{"formula": "Li3Be2I7", "sg": "C2/m", "xc": "r2SCAN+rVV10", "mean atomic volume [Å3/atom]": 31}
{"formula": "AuBa2O2Br", "sg": "R-3m, rhombohedral", "xc": "r2SCAN+rVV10", "mean atomic volume [Å3/atom]": 27}
{"formula": "SrSi2", "sg": "P6/mmm", "xc": "MACE-MPA-0 (machine-learned potential)", "mean atomic volume [Å3/atom]": 23, "measured": "SrSi2 (P4132): volume 23.26 Å³/atom (diffraction)"}
{"formula": "PbIn4Sr3", "sg": "Cmcm, orthorhombic", "xc": "r2SCAN+rVV10", "mean atomic volume [Å3/atom]": 31}
{"formula": "Re2NbB", "sg": "Cmcm, orthorhombic", "xc": "r²SCAN", "mean atomic volume [Å3/atom]": 13}
{"formula": "zinc blende ZnS", "sg": "F-43m, cubic", "case": "under biaxial strain of -3% in the (001) plane", "xc": "GGA-PBEsol", "mean atomic volume [Å3/atom]": 19, "measured": "unstrained ZnS (F-43m): volume 20.51 Å³/atom (diffraction)"}
{"formula": "zinc-blende CdTe", "sg": "F-43m", "xc": "Stillinger-Weber (force field)", "mean atomic volume [Å3/atom]": 34, "measured": "volume 34.01 Å³/atom (diffraction)"}
{"formula": "TaZrCN", "sg": "P3m1, trigonal", "xc": "r²SCAN", "mean atomic volume [Å3/atom]": 12}
{"formula": "TiZr4Te4", "sg": "I4/m, tetragonal", "xc": "r2SCAN+rVV10", "mean atomic volume [Å3/atom]": 24}
{"formula": "AuCr", "sg": "P4/mmm, tetragonal", "xc": "GGA-PBE", "mean atomic volume [Å3/atom]": 16}
{"formula": "Al2InLu", "sg": "P4/mmm, tetragonal", "xc": "GGA-PBE", "mean atomic volume [Å3/atom]": 20}
{"formula": "VTiSi2", "sg": "R-3m, rhombohedral", "xc": "r²SCAN", "mean atomic volume [Å3/atom]": 15}
{"formula": "Cr3AlO6", "sg": "R3, rhombohedral", "xc": "GGA-PBE", "mean atomic volume [Å3/atom]": 10}
{"formula": "CuLaSi", "sg": "P63/mmc, hexagonal", "xc": "GGA-PBEsol", "mean atomic volume [Å3/atom]": 21, "measured": "volume 21.41 Å³/atom (diffraction)"}
{"formula": "NbHfSi2", "sg": "R-3m, rhombohedral", "xc": "GGA-PBEsol", "mean atomic volume [Å3/atom]": 17}
{"formula": "bct Sn", "sg": "I4/mmm, tetragonal", "xc": "PET-MAD-S 1.6 (machine-learned potential)", "remark": "doubtful: it relaxed to a cell whose proportions differ from the given one's by over 8%", "mean atomic volume [Å3/atom]": 27, "measured": "volume 29.51 Å³/atom (diffraction)"}
{"formula": "Rh", "sg": "Fm-3m, cubic", "xc": "GGA-PBE", "mean atomic volume [Å3/atom]": 14, "measured": "volume 13.75 Å³/atom (diffraction)"}
{"formula": "PbSn3Te4", "sg": "Pm-3m, cubic", "xc": "WC", "mean atomic volume [Å3/atom]": 32}
{"formula": "ε-MoO3", "xc": "r2SCANh", "mean atomic volume [Å3/atom]": 13, "measured": "MoO3 (Pnma): volume 12.69 Å³/atom (diffraction)"}
{"formula": "TaYSe4", "sg": "P2/c, monoclinic", "xc": "GGA-PBEsol", "mean atomic volume [Å3/atom]": 24}
{"formula": "LiHCO3·H2O", "sg": "Pc", "xc": "r2SCAN+rVV10", "mean atomic volume [Å3/atom]": 8}
{"formula": "Mg2YbSb2", "sg": "P-3m1, trigonal", "xc": "r2SCAN+rVV10", "mean atomic volume [Å3/atom]": 27, "measured": "volume 28.24 Å³/atom (diffraction)"}
{"formula": "Zr2NbCN2", "sg": "I4mm, tetragonal", "xc": "GGA-PBEsol", "mean atomic volume [Å3/atom]": 12}
{"formula": "Ti3MgLi2O8", "sg": "R-3m, rhombohedral", "xc": "r2SCAN+U", "mean atomic volume [Å3/atom]": 11}